First-principles data

r2SCAN run on copper germanide Cu₅Ge₄ (space group C2) finished: resistivity times mean free path along worst axis = 15.0 ×10⁻¹⁶ Ω m²
PET-OMat-S (machine-learned potential) run on NaCl-type zinc selenide finished: volume = 19.5 Å³/atom; vs lab value: ZnSe (F-43m): volume 22.55 Å³/atom (diffraction)